First-principles data

## indium tantalate (space group I4$_{1}$/a, no. 88), at the lattice parameters of BiTaO$_{4}$
MACE-MPA-0+D3(BJ) (machine-learned potential) results
lowest optical phonon at the zone centre (negative if imaginary): -51.44 cm⁻¹

## In$_{0.1875}$Al$_{0.8125}$Sb/AlSb interface on In$_{0.125}$Ga$_{0.875}$Sb(001)
HSE06 with spin–orbit coupling results
electron barrier from the first layer into the second: 0.008 eV
hole barrier from the first layer into the second: 0.138 eV
calculated first layer's gap: 1.390 eV
calculated second layer's gap: 1.537 eV

## BaScGa (space group P4/nmm, no. 129)
SevenNet-l3i5 (machine-learned potential) results
remark: doubtful: it relaxed to a cell whose proportions differ from the given one's by over 8%
lowest optical phonon at the zone centre (negative if imaginary): 56.23 cm⁻¹

## SrFe$_{2}$O$_{4}$ (space group Imma, no. 74)
DFT-r2SCAN results
bulk modulus: 140 GPa

## Cu3Au-type NiPt$_{3}$, (111)-oriented surface, outermost layer NiPt$_{3}$, subsurface NiPt$_{3}$
DFT-r2SCAN results
moment within spheres of topmost atoms (Ni): 1.17 μB

## CuAuSn (space group I4/mmm, no. 139), biaxially strained by +1.5% in the (001) plane
DFT-r2SCAN results
lowest optical phonon at the zone centre (negative if imaginary): 14.12 cm⁻¹

## cesium magnesium phosphate (space group Pnma, no. 62)
DFT-r2SCAN results
nearest neighbours (P–O): 1.53 Å
nearest neighbours (Mg–O): 1.90 Å
nearest neighbours (Cs–O): 3.17 Å

## Cu(PF$_{6}$)F (space group Imma, no. 74)
r2SCAN+U results
electrons per atom (filled shells, Cu 3d): 9.1
band centre from the valence band top (filled shells, Cu 3d): -2.31 eV
electrons per atom (filled shells, P 3p): 0.8
band centre from the valence band top (filled shells, P 3p): -6.18 eV
electrons per atom (filled shells, F 2p): 5.6
band centre from the valence band top (filled shells, F 2p): -2.82 eV

## Re$_{2}$Sb$_{4}$O$_{13}$ (space group P$\bar{1}$, no. 2)
r2SCAN+rVV10 results
mean Bader basin volume (Re): 11.6 Å³
mean Bader basin volume (Sb): 19.0 Å³
mean Bader basin volume (O): 15.1 Å³

## Be$_{7}$SiN$_{6}$ (space group P$\bar{4}$m2, no. 115), temperature: 300
Boltzmann equation in PET-MAD, on a structure that the potential relaxed and DFT didn't results
share of the lattice thermal conductivity that is tunnelling between modes at 300 K by the Boltzmann equation in a learned potential: 2.37 %
share of the heat-carrying phonons' scattering that is by four-phonon collisions at 300 K by the Boltzmann equation in a learned potential: 5.4 %
free path beyond which half of the heat is carried at 300 K by the Boltzmann equation in a learned potential: 18.4 nm
lattice thermal conductivity along a at 300 K by the Boltzmann equation in a learned potential: 36.91 W/(m K)
lattice thermal conductivity along b at 300 K by the Boltzmann equation in a learned potential: 36.91 W/(m K)
lattice thermal conductivity along c at 300 K by the Boltzmann equation in a learned potential: 11.44 W/(m K)

## GaGdO$_{3}$ (space group Cmcm, no. 63)
DFT-PBEsol results
magnetic moment: 1.40 μB/atom

## I4/mmm WSi2(001) on P-4m2 HgCdTe2(001) [zincblende (100)]
r2SCAN+rVV10 with HSE06 band edges results
remark: this method failed a lab check: a barrier's change between two metals on one substrate
electron barrier: -0.37 eV
hole barrier: 0.80 eV

## V$_{2}$W$_{3}$Cr (space group Cmmm, no. 65)
DFT-r2SCAN results
states at the Fermi level: 0.46 per eV per atom

## Be$_{2}$C$_{3}$ (space group Pnnm, no. 58), uniaxial ε_[010] = +3.6%, ε$_{⊥}$ = 0
DFT-PBEsol results
lowest optical phonon at the zone centre (negative if imaginary): 248.1 cm⁻¹
mean electronic relative permittivity: 7.542
long-wavelength refractive index (mean over directions): 2.746

## Ce4Y11S22 (space group C2/m)
DFT-r2SCAN results
magnetic moment: 0.00 μB/atom

## alpha-zirconium monosilicide
HSE03 results
volume: 17.5 Å³/atom
experiment: volume = 17.41 Å³/atom (diffraction)

## ZrTi$_{2}$TaN$_{4}$ (space group P2/m, no. 10)
DFT-r2SCAN results
field gradient Vzz (Zr): -1.16 ×10²¹ V/m²
field gradient's asymmetry (Zr): 0.22
quadrupole coupling size (Zr): 4.92 MHz
highest NQR line (Zr): 1.46 MHz
field gradient Vzz (Ta): -2.18 ×10²¹ V/m²
field gradient's asymmetry (Ta): 0.88

## ZrLaON glass (27.7 at.% Zr, 9.2 at.% La, 50.4 at.% O and 12.6 at.% N)
DFT-r2SCAN results
remark: a learned potential made the glass
static dielectric constant: 26.5

## V$_{4}$Pd (space group Fmmm, no. 69)
PET-OMat-S (machine-learned potential) results
lowest optical phonon at the zone centre (negative if imaginary): 22.07 cm⁻¹

## Heusler Co$_{2}$MnSi
DFT-r2SCAN results
formation energy: -0.49 eV/atom
experiment: formation enthalpy = -169.6 kJ/mol (powder, 298 K, high-temperature direct synthesis calorimetry)

## ZrRh$_{5}$P (space group P4/mmm, no. 123)
DFT-r2SCAN results
mean interband ε2 from 800 to 2500 nm: 40

## clinopyroxene CaFeGe$_{2}$O$_{6}$
r2SCAN+U shifted to the HSE06 gap results
refractive index at 589 nm (at 20° from c): 1.87
refractive index at 589 nm (along b): 1.88
refractive index at 589 nm (at 34° from a): 1.94

## MnGe$_{4}$Se$_{5}$ (space group I4, no. 79)
PET-OMat-S (machine-learned potential) results
remark: not the ground state; without LO-TO splitting
highest zone-center phonon: 163 cm-1

## Ca$_{3}$GaAs$_{3}$ (space group Pnma, no. 62)
HSE06 with spin–orbit coupling results
undoped conductivity over relaxation time (600 K): 0.00049 ×10¹⁸ per Ω m s
undoped conductivity over relaxation time (900 K): 0.020 ×10¹⁸ per Ω m s